Calculated properties

formula & space group & case & method & result & lab value \\
\hline
zinc selenide (ZnSe) & R3m, No. 160 & - & r2SCAN & shear modulus 29.8 GPa; Young's modulus 77.5 GPa; Poisson ratio 0.30; density 5.27 g/cm³; hydrostatic bulk modulus 65.0 GPa; universal anisotropy index 0.35 & ZnSe (F-43m): shear modulus = 29.1 GPa, Young's modulus = 69 GPa; ZnSe (cubic, F-43m): density = 5.264 g/cm³ (single crystal, 300 K); ZnSe (zinc blende, F-43m): Poisson's ratio = 0.28; ZnSe (zincblende, F-43m): bulk modulus = 62 GPa (ultrasonic) \\
Sn6TeSe5 & C2/m & - & r²SCAN+rVV10 & elastic constant (C11) 93.9 GPa; elastic constant (C12) 25.1 GPa; elastic constant (C13) 40.9 GPa; elastic constant (C22) 90.0 GPa; elastic constant (C23) 40.5 GPa; elastic constant (C33) 78.1 GPa & - \\
Eu$_2$PdH$_4$ & Pnma, No. 62 & - & r2SCAN & mean on site force constant (Eu) 74 N/m; mean on site force constant (Pd) 116 N/m; mean on site force constant (H) 46 N/m & - \\
Fe$_4$O$_5$ & Cmcm, No. 63 & - & r²SCAN+U & density 5.57 g/cm³; energy above competing phases 61 meV/atom & - \\
GaTaO4 & I41md & (100) surface, 9.8 Å film & HSE06 & surface energy 1.06 J/m2 & - \\
AgAu$_6$Ga & Amm2, No. 38 & - & r2SCAN & calculated band gap with spin-orbit coupling 0.00 eV & - \\
SrAlSiH(11-20) slab & P3m1, No. 156 & 12.6 Å film & HSE06 & surface electron affinity 3.17 eV & - \\
Cs4LaAc3Te8 & R-3m & - & r²SCAN+rVV10 & mean Bader basin volume (Cs) 41.7 Å³; mean Bader basin volume (La) 24.4 Å³; mean Bader basin volume (Ac) 27.9 Å³; mean Bader basin volume (Te) 55.0 Å³ & - \\
BaGeS$_2$ & P2$_1$/c, No. 14 & at 300 K & r²SCAN+rVV10 & lattice thermal conductivity (a) 1.2 W/(m K); lattice thermal conductivity (b) 0.58 W/(m K); lattice thermal conductivity (c) 1.1 W/(m K) & - \\
TlCuPaSe$_3$ & Cmcm, No. 63 & - & r²SCAN+rVV10 & energy above hull 0.0 meV/atom; cohesive energy 4.62 eV/atom; density 7.75 g/cm³; formation energy with spin-orbit coupling -1.019 eV/atom & - \\
SrScSi$_4$N$_7$ & P6$_3$mc, No. 186 & neutral vacant Si site, site 2a at 0 0 0.45, Si-rich & r2SCAN & change of net moment 0.0 μB & - \\
CuMg$_2$GaSe$_4$ & I-42m, No. 121 & - & r2SCAN & field gradient Vzz (Cu) 1.90 ×10²¹ V/m²; field gradient's asymmetry (Cu) 0.00; quadrupole coupling size (Cu) 10.1 MHz; highest NQR line (Cu) 5.07 MHz; field gradient Vzz (Mg) -0.34 ×10²¹ V/m²; field gradient's asymmetry (Mg) 0.00 & - \\